Calculated properties

Within PBEsol+DMFT at 600 K with a fixed double counting, paramagnetic, MnFe₂B₄ (Immm) (double counting: fixed, bands: pbesol, kelvin: 600) is found to have a paramagnet's gap by DMFT of 0.0 eV, a mass enhancement by DMFT of 3.44, an electronic heat capacity coefficient γ by DMFT, per formula unit of 88.1 mJ/(mol K²), a lasting local moment by DMFT of 1.31 μB and an instantaneous local moment by DMFT of 2.26 μB.
A neutral La vacancy in rock-salt LaSe (Fm-3m) (La-rich) was studied in r2SCAN+rVV10, where its unrelaxed formation energy equals 2.27 eV.
Within r²SCAN, Sc₃MgPt₂ (P4/mmm) is found to have a reflectance (450 nm) of 37 %, a reflectance (550 nm) of 50 %, a reflectance (633 nm) of 55 % and a reflectance (650 nm) of 56 %.
Rb₂ThPuTe₄ (P2/m) was studied in r2SCAN+rVV10, where its sizes of spin moments (with spin-orbit coupling, Pu) equals 5.12 μB.
Within r2SCAN+rVV10, glassy (TiO₂)₀.₇₉₅(La₂O₃)₀.₂₀₅ (remark: a learned potential made the glass) is found to have a density of 4.90 g/cm³.
Within r²SCAN, V_Sn⁰ in Ba₃Rh₄Sn₄ (I4̄3m) (Sn-rich) is found to have a defect formation energy of 2.37 eV.
La₃GaO₆ (Cmc2₁) was studied in r²SCAN (remark: signs depend on the cell's orientation), where its piezoelectric strain coefficient (d15) equals 4.9 pC/N, its piezoelectric strain coefficient (d24) equals 2.0 pC/N, its piezoelectric strain coefficient (d31) equals -0.7 pC/N, its piezoelectric strain coefficient (d32) equals -2.1 pC/N and its piezoelectric strain coefficient (d33) equals 0.9 pC/N.
Al_Si in Cu₂SiO₃ (Cmc2₁) (1 in 6) was studied in r2SCAN+D3(BJ)-ATM, where its substitution energy equals 0.19 eV.
AlBN2 (R3m) (at 4.5 GPa) was studied in GGA-PBEsol (remark: without LO-TO splitting), where its top optical phonon equals 1039 cm⁻¹.
Within r²SCAN, HfZrTiPd₄As₄ (Pm) is found to have an elastic constant (C11) of 182 GPa, an elastic constant (C12) of 106 GPa, an elastic constant (C13) of 90.1 GPa, an elastic constant (C22) of 198 GPa, an elastic constant (C23) of 110 GPa and an elastic constant (C33) of 246 GPa.
Ca₆ZrS₈ (Fm3̄m) was studied in r2SCAN shifted to the HSE06 gap, where its refractive index at long wavelengths equals 2.21, its electronic permittivity equals 4.87, its refractive index at 589 nm equals 2.32, its Abbe number equals 13, its onset of direct absorption at 1 per μm equals 3.17 eV and its computed onset above band gap equals 0.09 eV.
lead manganese tungstate (C2/m) was studied in TASK, where its largest spin moment on one atom equals 4.593 μB.
Within GGA-PBEsol, MgZn₃SeTe₃ (P3m1) is found to have a bulk modulus of 48 GPa.
ZrMo2O8 (C2/m) was studied in rev-vdW-DF2, where its volume equals 15.1 Å³ per atom. When ZrMo2O8 (C2/c) is measured, the volume is 13.00 Å³/atom (diffraction).
S (Pnnm) (-3% biaxial strain in the (001) plane) was studied in rev-vdW-DF2, where its volume equals 24.3 Å³ per atom. Experimentally, unstrained S (Pnnm) has a volume of 26.05 Å³/atom (diffraction).
Within HSE, RbNbCl₆ (C2/c) is found to have a computed least direct gap of 3.31 eV and a computed band gap with spin-orbit coupling of 3.29 eV.
tetragonal BaTiO₃(110) covered by orthorhombic InI(111) was studied in r2SCAN+rVV10 with HSE06 band edges, where its valence offset (film less substrate) equals 2.96 eV and its conduction offset (film less substrate) equals 1.09 eV.
HfTa₅Nb₄ (P4/mmm) was studied in r²SCAN, where its bulk modulus equals 176 GPa.
Within r²SCAN, Ba3Cu2Ge4 (C2/m) is found to have a plasma frequency of 2.70 eV, a rms Fermi velocity of 3.21 ×10⁵ m/s, a resistivity times mean free path of 26.9 ×10⁻¹⁶ Ω m², a lowest plasma frequency of 1.56 eV, a highest plasma frequency of 3.22 eV and a resistivity times mean free path along best axis of 20.5 ×10⁻¹⁶ Ω m².
Within r2SCAN+rVV10, CaCd₄O₅ (P6̄m2) is found to have a net moment of 0.00 μB per atom.
Within r²SCAN, Sc₃Pd₂Ga₉ (Immm) is found to have a states at the Fermi level per eV per atom of its element (Sc 3d) of 0.53, a states at the Fermi level per eV per atom of its element (Pd 4d) of 0.13, a states at the Fermi level per eV per atom of its element (Ga 4s) of 0.025 and a states at the Fermi level per eV per atom of its element (Ga 4p) of 0.090.
the tetragonal Ru₂Sn₃(001) surface (outermost layer half a layer of Ru, subsurface 2 Sn) was studied in r²SCAN, where its work function equals 4.23 eV.
Within HSE, ordered Ga₀.₅Al₀.₅S (C2/c) is found to have a computed band gap of 2.28 eV.
the KPr(SO₄)₂(001) surface (P1̄) (outermost layer O, subsurface SO and O) was studied in r²SCAN (remark: 4f levels left out), where its filled surface states above valence top equals 0.67 eV and its tensile surface stress averaged over directions equals 0.1 N/m.
Within r²SCAN, SrCaPt₃Zn (R3m) (at 5 GPa) is found to have a density of states within about 0.2 eV of the Fermi level of 0.262 states/eV per atom.
Within r2SCAN shifted to the HSE06 gap, IrBiAs (P2₁/c) is found to have a refractive index at long wavelengths of 5.15, an electronic permittivity of 26.5, a refractive index at 589 nm of 4.66, a birefringence at long wavelengths of 0.967, a birefringence at 589 nm of 0.820 and an onset of direct absorption at 1 per μm of 0.64 eV.
PtTe2 (P-3m1) was studied in PBEsol + SOC, where its resistivity at 300 K (a) equals 20 μΩ cm and its resistivity at 300 K (c) equals 24 μΩ cm.
Within r2SCAN+D3, B2 TmCd is found to have a bulk modulus of 70 GPa.
Rh₃In (I4/mmm) was studied in r2SCAN+SOC, where its density of states within about 0.2 eV of the Fermi level equals 0.922 states/eV per atom and its mean Fermi velocity equals 1.902 10⁵ m/s.
MgAs4 (P41212) was studied in r2SCAN+rVV10, where its shear modulus equals 31 GPa and its Young's modulus equals 78 GPa.
K5VO4F2 (Amm2) was studied in r²SCAN, where its electron mass (along c) equals 4.3 m_e, its electron mass (along b) equals 11 m_e and its electron mass (along a) equals 37 m_e.
Within r²SCAN, the C_Ga-Sn_Ga associate in wurtzite gallium nitride is found to have a transition level above valence band (+2/0) of 1.58 eV.